First-principles data

1. C6H14Cl2MnN2O4 (P21): r2SCAN+rVV10 average Bader charge of N -1.33 e, average Bader charge of H 0.26 e, average Bader charge of Mn 1.53 e, average Bader charge of C 0.67 e, average Bader charge of O -1.24 e, average Bader charge of Cl -0.76 e
2. VCrRhIr (Pmmm): r²SCAN Vzz at the V nucleus 1.04 ×10²¹ V/m², ηQ(V) 0.92, V quadrupolar coupling constant CQ (absolute value) 1.31 MHz, highest zero-field quadrupole resonance frequency of the V nuclei 0.255 MHz, Vzz at the Cr nucleus -1.51 ×10²¹ V/m², ηQ(Cr) 0.56
3. Sc3ZrTi2N6 (C2/m): r²SCAN g(EF) 0.31 per eV per atom
4. Ti₃NbCo₈Al₄ (Pm3̄m), double counting: fixed, bands: r2scan, kelvin: 600: r2SCAN+DMFT at 600 K with a fixed double counting magnetic-ion contribution to the states at the poorer edge of the DMFT gap (0 if there is no gap or a wide band sets it) 0.00 %
5. C12N2Br2F8 (P21/c): r2SCAN+rVV10 shifted to the HSE06 gap index of refraction at 589 nm along a principal axis tilted 24° from a 1.48, index of refraction for b-polarized light (589 nm) 1.90, refractive index n for 589 nm light polarised at 41° to the c axis 2.79
6. CaSnIrO6 (P-31c): r2SCAN + spin-orbit coupling magnetocrystalline anisotropy constant 12.1 MJ/m³, magnetocrystalline anisotropy (MCA) 9.1 meV per magnetic atom
7. β-PbO, oxygen vacancy: r2SCAN+rVV10 with HSE06 band edges (remark: further charges may be stable) zero-phonon line for hole capture in charge state 0 1.87 eV, reorganization energy for hole capture by the q = 0 defect 0.48 eV, average phonon energy for hole capture in charge state 0 33 meV, lower bound to the Huang-Rhys S factor for hole capture at a centre in charge state 0 14.6, classical barrier for nonradiative hole capture in charge state 0 1.03 eV, emission peak energy for radiative hole capture in charge state 0 1.40 eV
8. C₃₂H₂₂F₁₀N₂O₆ (P1̄): r2SCAN+rVV10 average Bader volume per C atom 8.6 Å3, average Bader volume per H atom 6.0 Å3, average Bader volume per O atom 16.8 Å3, average Bader volume per N atom 13.4 Å3, average Bader volume per F atom 15.3 Å3
9. AgNiScF₆ (P3̄1c): r2SCAN+U first-neighbor distance r(Ni–F) 2.01 Å, first-neighbor distance r(Sc–F) 2.03 Å, first-neighbor distance r(Ag–F) 2.47 Å
10. GdNiSb₂ (P4/nmm), (100) face, top layer GdNiSb₂, then GdNiSb₂: r²SCAN Δz of surface Gd (positive away from the slab center) -0.20 Å, Δz of surface Ni (positive away from the slab center) -0.34 Å
11. Mg2Rh4AlGe (P4/mmm): r²SCAN ε2 at 3 eV excluding the intraband (Drude) term 11, ε2 at 5 eV excluding the intraband (Drude) term 5.3
12. Hf₄MnPd (P4/mmm): r2SCAN + spin-orbit coupling magnetocrystalline anisotropy constant 6.16 MJ/m³, magnetocrystalline anisotropy (MCA) 4.5 meV per magnetic atom, magnetocrystalline anisotropy field μ₀H_A 42 T, κ (magnetic hardness) 7.63, theoretical (BH)_max 26 kJ/m³, net spin magnetization 0.36 T
13. MgO (Fm-3m), Sc on Mg's site next to a vacancy of Mg: HSE binding energy of the complex for Sc_Mg⁺¹ + V_Mg⁺¹ → (Sc_Mg–V_Mg)⁺² (energy released on pairing) 0.07 eV, binding energy of the complex for Sc_Mg⁺¹ + V_Mg⁰ → (Sc_Mg–V_Mg)⁺¹ (energy released on pairing) 0.36 eV, binding energy of the complex for Sc_Mg⁺¹ + V_Mg⁻¹ → (Sc_Mg–V_Mg)⁰ (energy released on pairing) 0.73 eV, binding energy of the complex for Sc_Mg⁺¹ + V_Mg⁻² → (Sc_Mg–V_Mg)⁻¹ (energy released on pairing) 1.05 eV
14. PrZn11 (I41/amd): r²SCAN g(EF) 0.23 per eV per atom
15. Au4GaSnSb2 (I4/mmm), 119Sn Mössbauer spectrum: r²SCAN isomeric shift of Sn referred to CaSnO₃ or SnO₂ 2.39 mm/s, ΔEQ(Sn) -1.30 mm/s, Vzz at the Sn nucleus 15.7 ×10²¹ V/m², ηQ(Sn) 0.00
16. Mn₂Pd₃ (I4/mmm): r²SCAN average Bader charge of Mn 0.82 e, average Bader charge of Pd -0.55 e
17. SrEuMnO₄ (I4mm): r2SCAN+U degree of spin polarization of the current -97 %
18. VPd₆Cu₂ (C2/m): r²SCAN unscreened plasma frequency 2.53 eV, vF,rms 2.35 ×10⁵ m/s, electrical resistivity times electron MFP 20.3 ×10⁻¹⁶ Ω m², ωp,min 2.15 eV, largest principal plasma frequency 2.87 eV, ρλ along the most favorable axis 16.9 ×10⁻¹⁶ Ω m²
19. Cs₂AgAuCl₆ (I4/mmm): r2SCAN+rVV10 electron occupation of the 5p subshell per cesium atom 6.0, cesium 5p band centre (filled states only, valence band top at zero) -7.12 eV, electron occupation of the 4d subshell per silver atom 9.7, silver 4d band centre (filled states only, valence band top at zero) -3.04 eV, electron occupation of the 5d subshell per gold atom 9.1, gold 5d band centre (filled states only, valence band top at zero) -4.17 eV
20. La₆RhIrPt₂ (R3): r²SCAN Vzz at the Rh nucleus -1.28 ×10²¹ V/m², ηQ(Rh) 0.00
21. CsYZnSe3 (Cmcm), on the r2SCAN+rVV10 structure: DD-RSH-CAM with spin-orbit coupling calculated minimum direct energy gap 3.70 eV; vs experiment: band gap 2.41 eV ((010) face, optical)
22. ordered Mg₀.₅Zn₀.₅O (P4̄m2), [001] axis strained uniaxially by -1%: r²SCAN cell volume per atom 11.8 Å³ per atom
23. K₂GeOS₂ (P2₁/c), (010) face: r²SCAN surface energy per unit area 0.14 J m-2
24. AsSF (P2₁/m), sulfur on the fluorine site, in the growth limit that most favours this defect: r2SCAN+rVV10 with HSE06 band edges energy of formation for net charge +1 with the electron chemical potential at the VBM 0.38 eV, energy of formation for net charge 0 with the electron chemical potential at the VBM 0.88 eV, energy of formation for net charge -1 with the electron chemical potential at the VBM 2.25 eV
25. KHgAlBr₄ (Imma): r2SCAN+rVV10 average Bader volume per K atom 23.6 Å3, average Bader volume per Hg atom 44.6 Å3, average Bader volume per Al atom 5.4 Å3, average Bader volume per Br atom 42.4 Å3
26. K2CeScSe4 (P2/m): r2SCAN+rVV10 shifted to the HSE06 gap calculated absorption onset relative to the band gap 0.18 eV, direct-transition absorption onset at α = 10 × 10⁴ cm⁻¹ 4.74 eV, coefficient of direct absorption for 589 nm light 0.00 per μm, ideal solar conversion efficiency of a 0.5 micron thick PV cell without phonon-assisted absorption 7.4 %
27. Mg₃Pt (P6₃cm): r²SCAN formation energy from the elements -0.62 eV atom⁻¹; vs experiment: formation enthalpy -215.6 kJ/mol, or -0.5586 eV/atom (powder, 298 K, solution calorimetry)
28. Sc₂ZrSi₂ (P4/mbm): r²SCAN crystallographic density Dx 4.11 g cm⁻³, E_compound − E_competing phases 110 meV/atom, cohesion energy 5.37 eV atom⁻¹, density of states at the Fermi level 0.71 per eV per atom
29. R-3m Y2C(0001) on Pm-3m Ni3Si(111): r2SCAN+rVV10 interfacial work of separation 3.42 J m-2, shortest nearest-neighbour distance across the interface 2.68 Å, ΔΦ (film relative to the substrate) -1.26 eV
30. Nb3SeBr7 (P3m1): r2SCAN+rVV10 Vzz at the Nb nucleus -9.59 ×10²¹ V/m², ηQ(Nb) 0.03, Nb quadrupolar coupling constant CQ (absolute value) 74.2 MHz, highest zero-field quadrupole resonance frequency of the Nb nuclei 12.4 MHz, Vzz at the Se nucleus -2.23 ×10²¹ V/m², ηQ(Se) 0.00
31. Mg₄LaSi₃ (P4/mmm): HSE calculated bandgap energy 0.00 eV
32. ZnCrF₆ (R3̄): r2SCAN+U r.m.s. amplitude of thermal vibration of Zn along the c-axis at T = 298 K 0.094 Å, rms displacement of Zn perpendicular to c at 298 K 0.100 Å, r.m.s. amplitude of thermal vibration of Cr along the c-axis at T = 298 K 0.079 Å, rms displacement of Cr perpendicular to c at 298 K 0.086 Å, r.m.s. amplitude of thermal vibration of F along the c-axis at T = 298 K 0.118 Å, rms displacement of F perpendicular to c at 298 K 0.116 Å